* tetragonal MnFeGa2 (space group P4/mmm, tetragonal): r2SCAN distance to the convex hull 0.0 meV/atom, cohesive energy 3.58 eV per atom, N(E_F) 0.44 per eV per atom, unenhanced Sommerfeld coefficient γ 4.16 mJ/(mol K²), density 7.74 g cm⁻³
* La2MgIr2 (space group P4/mbm): r2SCAN distance to the convex hull 98 meV/atom, cohesive energy 5.38 eV per atom, N(E_F) 0.16 per eV per atom, unenhanced Sommerfeld coefficient γ 1.90 mJ/(mol K²), density 9.66 g cm⁻³, spin-orbit-corrected formation energy per atom -0.574 eV per atom
* Mn5CuAl6 (space group Cmmm): r2SCAN distance to the convex hull 11 meV/atom, cohesive energy 3.77 eV per atom, N(E_F) 0.38 per eV per atom, unenhanced Sommerfeld coefficient γ 10.7 mJ/(mol K²), density 5.03 g cm⁻³
* orthorhombic PtIn10Se10 (space group Pbam, orthorhombic): r2SCAN+rVV10 distance to the convex hull 33 meV/atom, cohesive energy 3.46 eV per atom, N(E_F) 0.03 per eV per atom, unenhanced Sommerfeld coefficient γ 1.3 mJ/(mol K²), density 6.35 g cm⁻³, spin-orbit-corrected formation energy per atom -0.618 eV per atom
* rhombohedral TaAgAu2 (space group R3m, rhombohedral): r2SCAN distance to the convex hull 110 meV/atom, cohesive energy 4.42 eV per atom, N(E_F) 0.42 per eV per atom, unenhanced Sommerfeld coefficient γ 4.00 mJ/(mol K²), density 16.14 g cm⁻³, spin-orbit-corrected formation energy per atom -0.016 eV per atom
* RhAs3 (space group Im-3): r2SCAN distance to the convex hull 0.0 meV/atom, cohesive energy 4.01 eV per atom, N(E_F) 0.007 per eV per atom, unenhanced Sommerfeld coefficient γ 0.064 mJ/(mol K²), density 7.09 g cm⁻³; vs expt.: density 7.21 g/cm³ (skutterudite, 298 K, X-ray density)
* Mg3Co4Si4 (space group I-43m): r2SCAN distance to the convex hull 60 meV/atom, cohesive energy 4.17 eV per atom, N(E_F) 0.41 per eV per atom, unenhanced Sommerfeld coefficient γ 10.7 mJ/(mol K²), density 4.36 g cm⁻³
* tetragonal Y2Rh5GaB2 (space group P4/mbm, tetragonal): r2SCAN distance to the convex hull 0.0 meV/atom, cohesive energy 5.94 eV per atom, N(E_F) 0.30 per eV per atom, unenhanced Sommerfeld coefficient γ 7.1 mJ/(mol K²), density 9.21 g cm⁻³
* orthorhombic CaCu2GaSi (space group Imm2, orthorhombic): r2SCAN distance to the convex hull 60 meV/atom, cohesive energy 3.81 eV per atom, N(E_F) 0.35 per eV per atom, unenhanced Sommerfeld coefficient γ 4.10 mJ/(mol K²), density 5.23 g cm⁻³
* cubic Zr3Fe20B6 (space group Fm-3m, cubic): r2SCAN distance to the convex hull 137 meV/atom, cohesive energy 5.28 eV per atom, N(E_F) 0.56 per eV per atom, unenhanced Sommerfeld coefficient γ 38.0 mJ/(mol K²), density 7.46 g cm⁻³
* orthorhombic TaWB3 (space group Cmcm, orthorhombic): r2SCAN distance to the convex hull 30 meV/atom, cohesive energy 7.47 eV per atom, N(E_F) 0.27 per eV per atom, unenhanced Sommerfeld coefficient γ 3.15 mJ/(mol K²), density 13.73 g cm⁻³, spin-orbit-corrected formation energy per atom -0.557 eV per atom
* TiRh4Zn2In (space group P4/mmm): r2SCAN distance to the convex hull 0.0 meV/atom, cohesive energy 4.66 eV per atom, N(E_F) 0.21 per eV per atom, unenhanced Sommerfeld coefficient γ 4.00 mJ/(mol K²), density 10.2 g cm⁻³
* Rb6TcP4 (space group P63mc): r2SCAN+rVV10 distance to the convex hull 0.0 meV/atom, cohesive energy 2.81 eV per atom, N(E_F) 0.36 per eV per atom, unenhanced Sommerfeld coefficient γ 9.2 mJ/(mol K²), density 3.22 g cm⁻³
* tetragonal Ba2ZnIn4Ge3 (space group P-4m2, tetragonal): r2SCAN distance to the convex hull 76 meV/atom, cohesive energy 3.06 eV per atom, N(E_F) 0.29 per eV per atom, unenhanced Sommerfeld coefficient γ 6.9 mJ/(mol K²), density 6.32 g cm⁻³
* cubic ScAu (space group Pm-3m, cubic): r2SCAN distance to the convex hull 0.0 meV/atom, cohesive energy 4.58 eV per atom, N(E_F) 0.59 per eV per atom, unenhanced Sommerfeld coefficient γ 2.76 mJ/(mol K²), density 10.37 g cm⁻³, spin-orbit-corrected formation energy per atom -0.888 eV per atom; vs expt.: formation enthalpy -152 kJ/mol, or -0.789 eV/atom
* Ca2Rh4InSn3 (space group P-4m2): r2SCAN distance to the convex hull 10 meV/atom, cohesive energy 4.46 eV per atom, N(E_F) 0.47 per eV per atom, unenhanced Sommerfeld coefficient γ 11.0 mJ/(mol K²), density 7.51 g cm⁻³, spin-orbit-corrected formation energy per atom -0.645 eV per atom
* La2Rh3AuSb4 (space group P-4m2): r2SCAN distance to the convex hull 38 meV/atom, cohesive energy 4.66 eV per atom, N(E_F) 0.39 per eV per atom, unenhanced Sommerfeld coefficient γ 9.2 mJ/(mol K²), density 9.41 g cm⁻³, spin-orbit-corrected formation energy per atom -0.878 eV per atom
* orthorhombic Ba2Pd4In5 (space group Fmmm, orthorhombic): r2SCAN distance to the convex hull 75 meV/atom, cohesive energy 3.55 eV per atom, N(E_F) 0.49 per eV per atom, unenhanced Sommerfeld coefficient γ 12.6 mJ/(mol K²), density 7.61 g cm⁻³
* tetragonal Sc5Co4Pt (space group P4/mmm, tetragonal): r2SCAN distance to the convex hull 19 meV/atom, cohesive energy 4.99 eV per atom, N(E_F) 0.35 per eV per atom, unenhanced Sommerfeld coefficient γ 8.3 mJ/(mol K²), density 6.81 g cm⁻³, spin-orbit-corrected formation energy per atom -0.507 eV per atom
* tetragonal Ca2Ag3GaAl4 (space group P-4m2, tetragonal): r2SCAN distance to the convex hull 63 meV/atom, cohesive energy 3.28 eV per atom, N(E_F) 0.42 per eV per atom, unenhanced Sommerfeld coefficient γ 10.0 mJ/(mol K²), density 4.72 g cm⁻³
* orthorhombic TeSe (space group Cmcm, orthorhombic): r2SCAN+rVV10 distance to the convex hull 125 meV/atom, cohesive energy 2.49 eV per atom, N(E_F) 0.52 per eV per atom, unenhanced Sommerfeld coefficient γ 2.46 mJ/(mol K²), density 6.40 g cm⁻³, spin-orbit-corrected formation energy per atom 0.108 eV per atom
* cubic YP2O7 (space group Pa-3, cubic): r2SCAN distance to the convex hull 157 meV/atom, cohesive energy 5.69 eV per atom, N(E_F) 0.56 per eV per atom, unenhanced Sommerfeld coefficient γ 13.3 mJ/(mol K²), density 2.53 g cm⁻³
* Zr2Cu2Si2AsP (space group P4mm): r2SCAN distance to the convex hull 45 meV/atom, cohesive energy 5.07 eV per atom, N(E_F) 0.15 per eV per atom, unenhanced Sommerfeld coefficient γ 2.72 mJ/(mol K²), density 6.24 g cm⁻³
* monoclinic FeCo2ZnC (space group C2/m, monoclinic): r2SCAN distance to the convex hull 211 meV/atom, cohesive energy 4.54 eV per atom, N(E_F) 0.33 per eV per atom, unenhanced Sommerfeld coefficient γ 3.85 mJ/(mol K²), density 7.68 g cm⁻³